First-principles data

Q: What does vdW-DF3-opt2 give for Pd7Cu intermetallic [I4/mmm]?
A: The atomic volume is 14.6 Å3/atom.

As measured, unstrained PbTiO3 (P4mm) has a volume of 12.68 Å³/atom (298 K, diffraction).
Q: What does WC give for tetragonal PbTiO3 [P4mm] (+1.5% uniaxial strain along [110])?
A: The atomic volume is 12.4 Å3/atom.

Task: estimate the r2SCAN result for Ti4Re2OsPd intermetallic [P4/mmm].
Answer: atomic volume 14.9 Å3/atom

Q: What does r2SCAN give for ordered YZnIn0.5Al0.5 [Cm]?
A: The atomic volume is 21.6 Å3/atom.

Task: estimate the r2SCAN+rVV10 result for Y8BTe3Se3 [R-3m].
Answer: atomic volume 27.4 Å3/atom

As measured, unstrained SiF4 (I-43m) has a volume of 15.83 Å³/atom (diffraction).
Task: estimate the rVV10 result for silicon tetrafluoride [C2/c] ((001) plane strained biaxially by +1%).
Answer: atomic volume 14.1 Å3/atom

Task: estimate the r2SCAN result for V9Mo4 intermetallic [R-3m].
Answer: atomic volume 14.1 Å3/atom

Task: estimate the r2SCAN+U+rVV10 result for thallium manganese chloride (Tl4Mn3Cl10) [I4/mmm].
Answer: atomic volume 26.0 Å3/atom